Calculated properties

GGA-PBEsol predicts that monoclinic Ge3HfO8 in P2/m has a Voigt–Reuss–Hill shear modulus of 123.9 GPa, a polycrystalline Young's modulus (Hill) of 315.2 GPa, an isotropic Poisson ratio (VRH) of 0.272, a longitudinal acoustic velocity (polycrystalline average) of 7.440 km s⁻¹ and a transverse wave speed c_T in a polycrystalline solid of 4.164 km s⁻¹.

PET-OMAD-S (machine-learned potential) predicts that rhombohedral V2InN in R3m has a Voigt–Reuss–Hill shear modulus of 74.64 GPa, a polycrystalline Young's modulus (Hill) of 190.2 GPa, a single-crystal elastic constant C11 of 229.5 GPa, a single-crystal elastic constant C12 of 60.04 GPa, a single-crystal elastic constant C13 of 110.4 GPa and a single-crystal elastic constant C33 of 259.6 GPa.

MACE-MPA-0 (machine-learned potential) gives hexagonal CaHgO2 in P63/mmc a Voigt–Reuss–Hill shear modulus of 15.70 GPa, a polycrystalline Young's modulus (Hill) of 43.57 GPa, a single-crystal elastic constant C11 of 83.53 GPa, a single-crystal elastic constant C12 of 32.08 GPa, a single-crystal elastic constant C13 of 46.07 GPa and a single-crystal elastic constant C33 of 236.2 GPa.

MACE-MPA-0 (machine-learned potential) predicts that tetragonal TiFeBC in P4/nmm (remark: not the ground state) has a Voigt–Reuss–Hill shear modulus of 103.8 GPa, a polycrystalline Young's modulus (Hill) of 267.7 GPa, a single-crystal elastic constant C11 of 296.7 GPa, a single-crystal elastic constant C12 of 209.0 GPa, a single-crystal elastic constant C13 of 95.15 GPa and a single-crystal elastic constant C33 of 523.5 GPa.

GGA-PBEsol predicts that rhombohedral RbBiSe2 in R-3m has a Voigt–Reuss–Hill shear modulus of 19.83 GPa, a polycrystalline Young's modulus (Hill) of 50.11 GPa, a single-crystal elastic constant C11 of 64.37 GPa, a single-crystal elastic constant C12 of 17.92 GPa and a single-crystal elastic constant C13 of 23.81 GPa.

PET-OMAD-S (machine-learned potential) gives hexagonal TiAg2 in P6/mmm a Voigt–Reuss–Hill shear modulus of 39.37 GPa, a polycrystalline Young's modulus (Hill) of 106.3 GPa, a single-crystal elastic constant C11 of 204.3 GPa, a single-crystal elastic constant C12 of 122.1 GPa, a single-crystal elastic constant C13 of 41.56 GPa and a single-crystal elastic constant C33 of 250.0 GPa.

PET-OMAD-S (machine-learned potential) predicts that orthorhombic MoAl5 in Amm2 has a Voigt–Reuss–Hill shear modulus of 45.57 GPa, a polycrystalline Young's modulus (Hill) of 120.1 GPa, an isotropic Poisson ratio (VRH) of 0.318, a longitudinal acoustic velocity (polycrystalline average) of 6.425 km s⁻¹, a transverse wave speed c_T in a polycrystalline solid of 3.317 km s⁻¹ and a θ_D from the mean sound velocity of 444.2 K.

PET-OMat-S (machine-learned potential) predicts that Ca2CoCuN2 in Pmmm has a Voigt–Reuss–Hill shear modulus of 52.70 GPa, a polycrystalline Young's modulus (Hill) of 134.5 GPa, an isotropic Poisson ratio (VRH) of 0.276, a longitudinal acoustic velocity (polycrystalline average) of 6.357 km s⁻¹, a transverse wave speed c_T in a polycrystalline solid of 3.535 km s⁻¹ and a θ_D from the mean sound velocity of 473.8 K.

PET-OMat-S (machine-learned potential) predicts that tetragonal Ca2MoInN in P4/mmm has a Voigt–Reuss–Hill shear modulus of 40.90 GPa, a polycrystalline Young's modulus (Hill) of 103.6 GPa, a single-crystal elastic constant C11 of 123.9 GPa, a single-crystal elastic constant C12 of 1.80 GPa, a single-crystal elastic constant C13 of 59.93 GPa and a single-crystal elastic constant C33 of 274.4 GPa.

GGA-PBEsol gives monoclinic Ag3InGa2O6 in C2/m a Voigt–Reuss–Hill shear modulus of 42.78 GPa, a polycrystalline Young's modulus (Hill) of 116.7 GPa, a max. Γ phonon freq. (computed cell) of 637.5 cm⁻¹, an AgInO2–AgGaO2 mixing energy (R-3m endmembers as reference) of 13.01 meV atom⁻¹, an isotropic Poisson ratio (VRH) of 0.364 and a longitudinal acoustic velocity (polycrystalline average) of 5.233 km s⁻¹.

PET-OMat-S (machine-learned potential) predicts that In2Ga4PSb5 in Cm has a Voigt–Reuss–Hill shear modulus of 25.98 GPa, a polycrystalline Young's modulus (Hill) of 65.14 GPa, an isotropic Poisson ratio (VRH) of 0.254, a Vickers hardness H_V from an empirical formula of 3.923 GPa, a longitudinal acoustic velocity (polycrystalline average) of 3.881 km s⁻¹ and a transverse wave speed c_T in a polycrystalline solid of 2.230 km s⁻¹.

When ZnS (P63mc) is measured, the shear modulus is 33.3 GPa (single crystal), the Young's modulus is 87.3 GPa (single crystal), the C11 is 122 GPa (single crystal, ultrasonic), the C12 is 59 GPa (single crystal, ultrasonic) and the C13 is 50.9 GPa. LDA predicts that wurtzite zinc(II) sulfide in P63mc has a Voigt–Reuss–Hill shear modulus of 32.54 GPa, a polycrystalline Young's modulus (Hill) of 87.52 GPa, a single-crystal elastic constant C11 of 137.9 GPa, a single-crystal elastic constant C12 of 75.85 GPa and a single-crystal elastic constant C13 of 62.60 GPa.